{"formula": "CoC5H5O4NS·3H2O", "sg": "P21", "case": "(100) surface", "xc": "r2SCAN+rVV10", "surface energy [J/m2]": 0.3}
{"formula": "Pm-3m LaZn(100) on Pnma Sr3SiO(010), fit 3", "xc": "r2SCAN+rVV10 with HSE06 band edges", "remark": "this method failed a lab check: a barrier's change between two metals on one substrate", "electron barrier [eV]": 0.542, "hole barrier [eV]": 0.141}
{"formula": "Ag₃Au₇Zn₂", "sg": "P2/m", "xc": "DFT (r2SCAN)", "calculated band gap [eV]": 0.0}
{"formula": "Sn5SeS4", "sg": "C2/m", "xc": "hybrid DFT (HSE06)", "calculated band gap with spin-orbit coupling [eV]": 0.16, "measured": "SnS0.8Se0.2 (alloy, orthorhombic, Pnma): smallest direct gap 1.2 eV (film, UV-Vis transmission)"}
{"formula": "Lu₅Ge₃", "sg": "P6₃/mcm", "xc": "DFT (r2SCAN)", "unscreened plasma energy of free electrons [eV]": 2.06, "least unscreened plasma energy over polarisations [eV]": 1.99, "lowest plasmon [eV]": 15.61, "sunlight absorbed by an opaque piece [%]": 52, "daylight through a 10 nm film [%]": 23, "width of hyperbolic range [eV]": 0.00}
{"formula": "Cu(100)/PtSe₂ monolayer contact", "xc": "r2SCAN+rVV10", "unrelaxed work of separation [J/m²]": 1.27, "spacing [Å]": 2.23, "work function of the contact [eV]": 4.68, "change of vacuum level on adding the sheet [eV]": 0.220}
{"formula": "Cs₂AgTaS₄", "sg": "Fddd", "case": "positive charge carriers (holes)", "xc": "r2SCAN + spin-orbit coupling", "Seebeck coefficient at 600 K (doping 1e+18 per cm³) [μV/K]": 754, "Seebeck coefficient at 600 K (doping 1e+19 per cm³) [μV/K]": 556, "Seebeck coefficient at 600 K (doping 1e+20 per cm³) [μV/K]": 358, "Seebeck coefficient at 600 K (doping 1e+21 per cm³) [μV/K]": 162}
{"formula": "Fe3Ni4Rh", "sg": "Pmma", "xc": "DFT (r2SCAN)", "plasma frequency [eV]": 4.82, "rms Fermi velocity [×10⁵ m/s]": 3.86, "resistivity times mean free path [×10⁻¹⁶ Ω m²]": 11.6, "lowest plasma frequency [eV]": 4.65, "highest plasma frequency [eV]": 4.92, "resistivity times mean free path along best axis [×10⁻¹⁶ Ω m²]": 10.4}
{"formula": "InNb4O5F", "sg": "P4/mmm", "xc": "DFT (r2SCAN)", "spin polarisation of the current, negative for the minority spin [%]": 0.00, "lowest plasma frequency of any direction [eV]": 0.77, "highest plasma frequency of any direction [eV]": 3.06, "resistivity times mean free path [10⁻¹⁶ Ω m²]": 36.0, "resistivity times mean free path, along the best axis [10⁻¹⁶ Ω m²]": 25.1, "resistivity times mean free path, along the worst axis [10⁻¹⁶ Ω m²]": 275.6}
{"formula": "As2SeS2", "sg": "P21/c", "case": "(101) surface, ending in AsSeS over As2S2", "xc": "r2SCAN+rVV10", "outer atoms move out from slab middle (Se) [Å]": -0.25, "outer atoms move out from slab middle (As) [Å]": 0.31, "outer atoms move out from slab middle (S) [Å]": 1.12}
{"formula": "Na2VCl6", "sg": "P21/c", "xc": "r2SCAN+U", "electron mass (at 5° from a) [m_e]": 7.0, "electron mass (along b) [m_e]": 8.3, "electron mass (at 5° from the normal to the ab plane) [m_e]": 9.3}
{"formula": "SrZn₂Sb₂", "sg": "P3̄m1", "case": "strontium-site vacancy (V_Sr), at the allowed chemical potentials that minimize its formation energy", "xc": "r2SCAN+rVV10 with HSE06 band edges", "formation energy with Fermi level at valence band top (charge 0) [eV]": 0.79, "formation energy with Fermi level at valence band top (charge -1) [eV]": 0.80, "formation energy with Fermi level at valence band top (charge -2) [eV]": 0.85}
{"formula": "RhPdSn₄", "sg": "P4/mmm", "xc": "DFT (r2SCAN)", "remark": "metallic, and in good metals electrons carry most of the heat", "bulk over shear modulus": 3.07, "longitudinal sound speed [km/s]": 4.06, "transverse sound speed [km/s]": 1.94, "mean sound speed [km/s]": 2.18, "Debye temperature [K]": 232, "minimum lattice thermal conductivity [W/(m K)]": 0.56}
{"formula": "interface of Al₀.₆₈₇₅In₀.₃₁₂₅N with Ga₀.₃₇₅Al₀.₆₂₅N grown on GaN(0001)", "xc": "HSE06 + spin-orbit coupling", "electron barrier from the first layer into the second [eV]": 0.982, "calculated first layer's gap [eV]": 2.908, "calculated second layer's gap [eV]": 4.310}
{"formula": "KLiSi2O5", "sg": "P21", "xc": "DFT (r2SCAN)", "highest polar longitudinal frequency [cm-1]": 1170}
{"formula": "SO₃", "sg": "P2₁/c", "case": "under +3% shear between [001] and [010]", "xc": "r2SCAN+D3(BJ)", "energy relative to the unstrained cell [meV/atom]": 0.306, "shear stress [GPa]": 0.255}
{"formula": "Y2CuInS4", "sg": "Cmcm", "xc": "DFT (r2SCAN)", "field gradient Vzz (Y) [×10²¹ V/m²]": 0.81, "field gradient's asymmetry (Y)": 0.86, "field gradient Vzz (Cu) [×10²¹ V/m²]": -1.98, "field gradient's asymmetry (Cu)": 0.76, "quadrupole coupling size (Cu) [MHz]": 10.5, "highest NQR line (Cu) [MHz]": 5.75}
{"formula": "VCrMn₂", "sg": "P4/mmm", "xc": "DFT (r2SCAN)", "remark": "may be wrong, to judge by measurements", "Curie temperature [K]": 2930, "mean field temperature [K]": 3780, "Curie Weiss temperature [K]": -5480, "magnon bandwidth [meV]": 950}
{"formula": "La₅O₄(TeO₃)₂Cl₃", "sg": "C2/m", "xc": "DFT (r2SCAN)", "energy above hull [meV/atom]": 0.0, "cohesive energy [eV/atom]": 5.74, "density [g/cm³]": 5.24, "formation energy with spin-orbit coupling [eV/atom]": -2.906}
{"formula": "Ba₂SrSnSe₄", "sg": "P2/m", "xc": "r2SCAN+rVV10", "energy above hull [meV/atom]": 61, "cohesive energy [eV/atom]": 4.45, "density [g/cm³]": 5.11, "formation energy with spin-orbit coupling [eV/atom]": -1.864}
{"formula": "LaCuZn", "sg": "P6̄m2", "xc": "DFT (r2SCAN)", "energy of formation [eV/atom]": -0.3}
{"formula": "Ba₂ScO₃F", "sg": "I4mm", "case": "scandium on the barium site (Sc_Ba), on the 2a site, fractional coordinates 0, 0, 0.28", "xc": "r2SCAN with HSE06 band edges", "transition level above valence band (+1/0) [eV]": 4.15, "transition level below conduction band (+1/0) [eV]": 0.89}
{"formula": "Ag₂PO₄", "sg": "P2₁/m", "xc": "DFT (r2SCAN)", "electrons per atom (filled shells, Ag 4d)": 9.7, "band centre from the Fermi level (filled shells, Ag 4d) [eV]": -2.27, "electrons per atom (filled shells, P 3p)": 1.1, "band centre from the Fermi level (filled shells, P 3p) [eV]": -5.87, "electrons per atom (filled shells, O 2p)": 5.0, "band centre from the Fermi level (filled shells, O 2p) [eV]": -3.79}
{"formula": "LiSrBO₃", "sg": "P2₁/c", "xc": "revPBE", "volume [Å³/atom]": 13, "measured": "volume 11.64 Å³/atom (diffraction)"}
{"formula": "Ca₂GaSbP", "sg": "P2₁/m", "xc": "r2SCAN+rVV10", "band centre from the Fermi level (filled shells, Sb 5p) [eV]": -2.65, "electrons per atom (filled shells, P 3p)": 4.6, "band centre from the Fermi level (filled shells, P 3p) [eV]": -2.61}
{"formula": "Ir₂VGa", "sg": "I4/mmm", "xc": "r2SCAN + spin-orbit coupling", "magnetic anisotropy constant [MJ/m³]": 0.98, "magnetic anisotropy energy [meV per magnetic atom]": 0.68, "spin magnetisation [T]": 0.11}
{"formula": "Sr₂SiTe₂S₂", "sg": "P2₁/m", "xc": "r2SCAN+rVV10 and r2SCAN", "strongest infrared line [cm-1]": 393, "strongest infrared line's intensity [km/mol]": 478, "total infrared intensity [km/mol]": 2038, "highest polar longitudinal frequency [cm-1]": 518}
{"formula": "Cu₃TaS₄(110) (P4̄3m) grown on Ga₂O₃(011̄2) (R3̄c)", "xc": "r2SCAN+rVV10", "work of separation [J/m²]": 0.70, "shortest distance across [Å]": 1.92, "interface dipole [eV]": 1.16}
{"formula": "SO₂Cl₂", "sg": "Fdd2", "xc": "hybrid DFT (HSE06)", "calculated least direct gap [eV]": 5.52, "calculated band gap with spin-orbit coupling [eV]": 5.52}
{"formula": "Ra₆IrPt", "sg": "R3", "xc": "r2SCAN with the coupling to phonons", "Sommerfeld coefficient γ in r2SCAN [mJ/(mol K²)]": 15.90}
{"formula": "CeNiGe₂", "sg": "Cmcm", "case": "(001) facet, top layer CeNiGe₂, then CeNiGe₂", "xc": "DFT (r2SCAN)", "work function [eV]": 3.9}
{"formula": "Sr₂InGaS₅", "sg": "Cmc2₁", "case": "temp. 300 K", "xc": "DFT (r2SCAN)", "frequency below which heat is carried in 100 nm grains (50%) [cm-1]": 52, "frequency below which heat is carried in 100 nm grains (90%) [cm-1]": 175}